Simulation summary

DFT-r2SCAN run on ZnP2O6 in Cc finished: shear modulus = 17.3 GPa, Young's modulus = 44.4 GPa, Poisson ratio = 0.29, density = 3.11 g/cm³, hydrostatic bulk modulus = 34.0 GPa, universal anisotropy index = 2.7 [experiment: ZnP2O6 (amorphous): density 2.88 g/cm³ (melt-quenched glass)]
DFT-r2SCAN run on Dy2MgSi2 in P4/mbm finished: shear modulus = 65.3 GPa, Young's modulus = 155 GPa, Poisson ratio = 0.19, density = 6.25 g/cm³, hydrostatic bulk modulus = 83.0 GPa, universal anisotropy index = 0.48
r²SCAN+rVV10 run on AgNO2 in C2 finished: shear modulus = 9.6 GPa, Young's modulus = 26.9 GPa, Poisson ratio = 0.40, density = 5.02 g/cm³, hydrostatic bulk modulus = 37.5 GPa, universal anisotropy index = 28 [experiment: AgNO2 (Imm2): density 4453 kg/m³ (298 K)]
r²SCAN+rVV10 run on CaAu in Cmcm finished: shear modulus = 21 GPa, Young's modulus = 57 GPa
DFT-r2SCAN run on Ge2La2Mg in P4/mbm finished: shear modulus = 44.6 GPa, Young's modulus = 108 GPa, Poisson ratio = 0.22, density = 5.68 g/cm³, hydrostatic bulk modulus = 63.1 GPa, universal anisotropy index = 0.89
DFT-r2SCAN run on Cs2PtF6 in P-3m1 finished: shear modulus = 11.8 GPa, Young's modulus = 30.5 GPa, Poisson ratio = 0.30, density = 5.67 g/cm³, hydrostatic bulk modulus = 24.1 GPa, universal anisotropy index = 0.53
DFT-r2SCAN run on MnRu3Si4 in R3 finished: shear modulus = 97 GPa, Young's modulus = 251 GPa
DFT-r2SCAN run on WCrB in Pnma finished: shear modulus = 195 GPa, Young's modulus = 490 GPa, Poisson ratio = 0.26, density = 12.8 g/cm³, hydrostatic bulk modulus = 336 GPa, universal anisotropy index = 0.21
DFT-r2SCAN run on O7Sc2Si2 in P-1 finished: shear modulus = 52 GPa, Young's modulus = 133 GPa [experiment: O7Sc2Si2 (beta (type C), C2/m): Young's modulus 229 GPa (ceramic, 300 K, nanoindentation)]
r²SCAN+U run on CoF6Ru in P1 finished: shear modulus = 30.6 GPa, Young's modulus = 79.6 GPa, Poisson ratio = 0.30, density = 4.72 g/cm³, hydrostatic bulk modulus = 65.5 GPa, universal anisotropy index = 0.72
DFT-r2SCAN run on FeNi9Y2 in Cmmm finished: shear modulus = 75.8 GPa, Young's modulus = 196 GPa, Poisson ratio = 0.30, density = 7.85 g/cm³, hydrostatic bulk modulus = 159 GPa, universal anisotropy index = 0.10
DFT-r2SCAN run on HoRh2Si2 in I4/mmm finished: shear modulus = 96.8 GPa, Young's modulus = 244 GPa, Poisson ratio = 0.26, density = 8.82 g/cm³, hydrostatic bulk modulus = 169 GPa, universal anisotropy index = 0.23
DFT-r2SCAN run on La3Mn2S6Cl in P21 finished: shear modulus = 26 GPa, Young's modulus = 64 GPa
DFT-r2SCAN run on Si2W in Cccm finished: shear modulus = 196 GPa, Young's modulus = 461 GPa [experiment: Si2W (I4/mmm): shear modulus 204 GPa, Young's modulus 468 GPa]
DFT-r2SCAN run on Ba2Nb2O7 in Cmc21 finished: shear modulus = 46.8 GPa, Young's modulus = 115 GPa, Poisson ratio = 0.23, density = 5.76 g/cm³, hydrostatic bulk modulus = 54.0 GPa, universal anisotropy index = 2.7
DFT-r2SCAN run on Al2B2O7Sr in R-3c finished: shear modulus = 33.9 GPa, Young's modulus = 91.7 GPa, Poisson ratio = 0.35, density = 2.73 g/cm³, hydrostatic bulk modulus = 103 GPa, universal anisotropy index = 2.9